At the GGA-PBEsol level, Hf₂N₂S (P-3m1, no. 164) (at 6 GPa) (remark: without LO-TO splitting) shows a maximum zone-center phonon frequency (no LO-TO splitting) of 653 cm⁻¹.
At the GGA-PBEsol level, YTlS₂ (R-3m, no. 166) (remark: without LO-TO splitting) shows a maximum zone-center phonon frequency (no LO-TO splitting) of 266 cm⁻¹.
At the r²SCAN+rVV10 level, Bi₂O₂(CN₂) (Cmce, no. 64) (remark: without LO-TO splitting) shows a maximum zone-center phonon frequency (no LO-TO splitting) of 1982 cm⁻¹.
According to GGA-PBEsol, SrAu2Si2 (I4/mmm) (remark: without LO-TO splitting) has a maximum zone-center phonon frequency (no LO-TO splitting) of 387 cm⁻¹.
At the WC level, B2 ZrRu (Pm-3m) (-3% biaxial strain in the (001) plane) (remark: without LO-TO splitting) shows a maximum zone-center phonon frequency (no LO-TO splitting) of 205 cm⁻¹.
At the GGA-PBEsol level, NiCoSi₂ (P4/mmm, no. 123) (on the lattice of RuCoSi2) (remark: without LO-TO splitting) shows a maximum zone-center phonon frequency (no LO-TO splitting) of 353 cm⁻¹.
According to PBE+D3(BJ), antifluorite lithium selenide (remark: without LO-TO splitting) has a maximum zone-center phonon frequency (no LO-TO splitting) of 386 cm⁻¹.
According to PET-MAD-S 1.6 (machine-learned potential), WIr₂Al (P4/mmm, no. 123) (remark: without LO-TO splitting) has a maximum zone-center phonon frequency (no LO-TO splitting) of 345 cm⁻¹.
According to PET-OMAD-S (machine-learned potential), In₂PAs (I-42d, no. 122) (remark: without LO-TO splitting) has a maximum zone-center phonon frequency (no LO-TO splitting) of 318 cm⁻¹.
According to PET-OMat-S (machine-learned potential), HfNiGe (F-43m) (remark: without LO-TO splitting) has a maximum zone-center phonon frequency (no LO-TO splitting) of 237 cm⁻¹.
According to PET-OMAD-S (machine-learned potential), NbSiC₂ (P-4m2, no. 115) (remark: without LO-TO splitting) has a maximum zone-center phonon frequency (no LO-TO splitting) of 731 cm⁻¹.
At the r²SCAN level, CaIrO3-type sodium zinc fluoride (remark: without LO-TO splitting) shows a maximum zone-center phonon frequency (no LO-TO splitting) of 472 cm⁻¹.
According to HSE, BaLa2O4 (Pnma) (remark: without LO-TO splitting) has a maximum zone-center phonon frequency (no LO-TO splitting) of 547 cm⁻¹.
According to r²SCAN, W₂Al₃ (I4/mmm, no. 139) (remark: without LO-TO splitting) has a maximum zone-center phonon frequency (no LO-TO splitting) of 364 cm⁻¹.
According to SevenNet-l3i5 (machine-learned potential), GaBP₂ (P3m1, no. 156) (remark: without LO-TO splitting) has a maximum zone-center phonon frequency (no LO-TO splitting) of 728 cm⁻¹.
At the MEAM (force field) level, rock salt titanium mononitride (-2.4% uniaxial strain along [110]) (remark: without LO-TO splitting) shows a maximum zone-center phonon frequency (no LO-TO splitting) of 570 cm⁻¹.
At the MACE-MPA-0 (machine-learned potential) level, TiVSi2 (P4/mmm) (remark: without LO-TO splitting) shows a maximum zone-center phonon frequency (no LO-TO splitting) of 380 cm⁻¹.
According to GGA-PBEsol, YHg (Pm-3m, no. 221) (remark: without LO-TO splitting) has a maximum zone-center phonon frequency (no LO-TO splitting) of 102 cm⁻¹.
At the r²SCAN+rVV10 level, Bi₁₃O₂₀ (R3, no. 146) (remark: without LO-TO splitting) shows a maximum zone-center phonon frequency (no LO-TO splitting) of 645 cm⁻¹.
According to PET-OMat-S (machine-learned potential), NaAs₃ (R-3m, no. 166) (remark: without LO-TO splitting) has a maximum zone-center phonon frequency (no LO-TO splitting) of 342 cm⁻¹.
At the EAM (force field) level, α-zirconium (at 1.5 GPa) (remark: without LO-TO splitting) shows a maximum zone-center phonon frequency (no LO-TO splitting) of 182 cm⁻¹.
At the PET-OMAD-S (machine-learned potential) level, WRuN (P4/nmm) (remark: without LO-TO splitting) shows a maximum zone-center phonon frequency (no LO-TO splitting) of 711 cm⁻¹.
At the GGA-PBEsol level, B₄PAsSb₂ (I-42m, no. 121) (remark: without LO-TO splitting) shows a maximum zone-center phonon frequency (no LO-TO splitting) of 700 cm⁻¹.
According to MACE-MPA-0 (machine-learned potential), TiTaNbC3 (I4mm) (remark: without LO-TO splitting) has a maximum zone-center phonon frequency (no LO-TO splitting) of 658 cm⁻¹.
According to GGA-PBEsol, hexagonal lithium phosphide (P6₃/mmc, no. 194) (-2% biaxial strain in the (0001) plane) (remark: without LO-TO splitting) has a maximum zone-center phonon frequency (no LO-TO splitting) of 517 cm⁻¹.
At the vdW-DF2 level, LiGa (Fd-3m) (-1% biaxial strain in the (001) plane) (remark: without LO-TO splitting) shows a maximum zone-center phonon frequency (no LO-TO splitting) of 296 cm⁻¹.
At the PET-OMAD-S (machine-learned potential) level, zinc silicon nitride (R-3m, no. 166) (remark: without LO-TO splitting) shows a maximum zone-center phonon frequency (no LO-TO splitting) of 733 cm⁻¹.
At the r²SCAN level, TiAgAl₂ (P-6m2, no. 187) (remark: without LO-TO splitting) shows a maximum zone-center phonon frequency (no LO-TO splitting) of 334 cm⁻¹.
According to r²SCAN+rVV10, KNbB₂O₆ (Pna2₁, no. 33) (remark: without LO-TO splitting) has a maximum zone-center phonon frequency (no LO-TO splitting) of 1516 cm⁻¹.
According to r²SCAN+rVV10, SiC (P63/mmc) (at 2 GPa) (remark: without LO-TO splitting) has a maximum zone-center phonon frequency (no LO-TO splitting) of 1037 cm⁻¹. As measured, SiC (3-layer polytype, F-43m) at ambient pressure has a highest zone-centre phonon of 795 cm⁻¹ (Raman).
At the r²SCAN level, ZrMoN (P3m1, no. 156) (remark: without LO-TO splitting) shows a maximum zone-center phonon frequency (no LO-TO splitting) of 540 cm⁻¹.
At the GGA-PBEsol level, Mg2Si (Fm-3m) (-2.4% uniaxial strain along [111]) (remark: without LO-TO splitting) shows a maximum zone-center phonon frequency (no LO-TO splitting) of 308 cm⁻¹. Measurements on unstrained Mg2Si (Fm-3m) find a highest zone-centre phonon of 267 cm⁻¹ (at 300 K).